rock-salt MgS (Fm-3m), at 10 GPa / PET-OMAD-S (machine-learned potential) / average linear CTE at 300 K 16.24 ppm/°C / Grüneisen coefficient at a temperature of 300 K 2.308 / heat capacity C_p at 300 K 44.58 J/(mol K) / standard entropy at 298.15 K 43.22 J/(mol K) [expt.: MgS (Fm-3m) at ambient pressure: heat capacity = 45.6 J/(mol K) (298 K); MgS (cubic, Fm-3m) at ambient pressure: linear thermal expansion coefficient = 14.6 10⁻⁶/K, standard entropy = 50.3 J/(mol K) (298 K)]
cubic NaI (sodium iodide) (#225) / DFT-PBEsol / average linear CTE at 300 K 42.50 ppm/°C / Grüneisen coefficient at a temperature of 300 K 1.766 / heat capacity C_p at 300 K 52.26 J/(mol K) / standard entropy at 298.15 K 97.80 J/(mol K) [expt.: linear thermal expansion coefficient = 45.1 10⁻⁶/K (283 K), Grüneisen parameter = 1.59 (298.15 K, thermodynamic), heat capacity = 52.1 J/(mol K) (298 K), standard entropy = 98.5 J/(mol K) (298 K)]
cubic OsScTcW (#216) / r2SCAN, harmonic / high-to-low edge ratio of the lowest-lying vibrational band gap at the r2SCAN level (1 if no gap opens) 1.1 / zero-point energy (r2SCAN) 36.3 meV per atom / entropy of lattice vibrations at 298 K at the r2SCAN level 117.2 J/(mol K)
hexagonal Li3As (trilithium arsenide) (#194) / DFT-PBEsol / lowest q = 0 optical phonon frequency ν_opt (minus sign if imaginary) 83.55 cm⁻¹ / average linear CTE at 300 K 21.88 ppm/°C / linear thermal expansivity normal to the c-axis at 300 K 24.61 ppm/°C / linear expansion coefficient α_∥c at 300 K 16.42 ppm/°C / Grüneisen coefficient at a temperature of 300 K 1.063 / heat capacity C_p at 300 K 86.96 J/(mol K)
Pm3SnSe2 (Immm) / PBEsol, harmonic / vibrational contribution to the entropy at T = 298 K from DFT-PBEsol 243.0 J/(mol K) / lowest phonon frequency at cell-doubling q-points (PBEsol, negative if imaginary) 38 cm⁻¹ / PBEsol wavenumber of the highest mode at q = 0 with no LO-TO correction 186 cm⁻¹ / ⟨ω_ph⟩ from PBEsol 121 cm⁻¹ / zero-point vibrational energy calculated with PBEsol 22.5 meV per atom / ω_upper/ω_lower for the first phonon band gap (PBEsol, 1 if none) 1
tetragonal AlAs3Ga2 (#119) / PET-OMAD-S (machine-learned potential) / lowest q = 0 optical phonon frequency ν_opt (minus sign if imaginary) 69.70 cm⁻¹ / average linear CTE at 300 K 5.460 ppm/°C / Grüneisen coefficient at a temperature of 300 K 0.634 / heat capacity C_p at 300 K 138.18 J/(mol K) / standard entropy at 298.15 K 192.06 J/(mol K)
L12 Ag3Mg (Pm-3m) / DFT-PBEsol / lowest q = 0 optical phonon frequency ν_opt (minus sign if imaginary) 107.2 cm⁻¹ / average linear CTE at 300 K 18.43 ppm/°C / Grüneisen coefficient at a temperature of 300 K 2.226 / heat capacity C_p at 300 K 100.28 J/(mol K) / standard entropy at 298.15 K 157.16 J/(mol K)
RbYTe2 (R-3m) / DFT-PBEsol / lowest q = 0 optical phonon frequency ν_opt (minus sign if imaginary) 66.58 cm⁻¹ / average linear CTE at 300 K 17.07 ppm/°C / linear thermal expansivity normal to the c-axis at 300 K 14.21 ppm/°C / linear expansion coefficient α_∥c at 300 K 22.79 ppm/°C / Grüneisen coefficient at a temperature of 300 K 1.358 / heat capacity C_p at 300 K 99.80 J/(mol K)
cubic LaPb3 (#221) / DFT-PBEsol / lowest q = 0 optical phonon frequency ν_opt (minus sign if imaginary) 58.95 cm⁻¹ / average linear CTE at 300 K 17.48 ppm/°C / Grüneisen coefficient at a temperature of 300 K 2.016 / heat capacity C_p at 300 K 103.68 J/(mol K) / standard entropy at 298.15 K 216.16 J/(mol K) [expt.: linear thermal expansion coefficient = 17.7 10⁻⁶/K (298 K, thermal expansion measured between 77 and 900 K)]
zircon lutetium vanadate (LuVO4), pressurized to 6 GPa / DFT-PBEsol / lowest q = 0 optical phonon frequency ν_opt (minus sign if imaginary) 47.89 cm⁻¹ / average linear CTE at 300 K 1.433 ppm/°C / Grüneisen coefficient at a temperature of 300 K 0.303 / heat capacity C_p at 300 K 110.58 J/(mol K) / standard entropy at 298.15 K 120.24 J/(mol K) [expt.: LuVO4 (zircon, I41/amd) at ambient pressure: linear thermal expansion coefficient = 6.34 10⁻⁶/K (298 to 1273 K, average over axes, high-temperature XRD)]
cubic boron monoarsenide (BAs), pressurized to 12 GPa / PET-OMAD-S (machine-learned potential) / average linear CTE at 300 K 2.665 ppm/°C / Grüneisen coefficient at a temperature of 300 K 0.675 / heat capacity C_p at 300 K 32.98 J/(mol K) / standard entropy at 298.15 K 31.38 J/(mol K) [expt.: BAs (F-43m) at ambient pressure: Grüneisen parameter = 0.82 (295 K, from measured expansion), standard entropy = 31.5 J/(mol K) (298 K); BAs (zinc blende, F-43m) at ambient pressure: linear thermal expansion coefficient = 3.85 10⁻⁶/K (298 K, temperature-dependent X-ray diffraction); BAs (zincblende, F-43m) at ambient pressure: heat capacity = 31.4 J/(mol K) (300 K)]
hexagonal AuRbTe (#194) / DFT-PBEsol / lowest q = 0 optical phonon frequency ν_opt (minus sign if imaginary) 28.91 cm⁻¹ / average linear CTE at 300 K 24.50 ppm/°C / linear thermal expansivity normal to the c-axis at 300 K 9.635 ppm/°C / linear expansion coefficient α_∥c at 300 K 54.23 ppm/°C / heat capacity C_p at 300 K 76.20 J/(mol K) / standard entropy at 298.15 K 158.28 J/(mol K)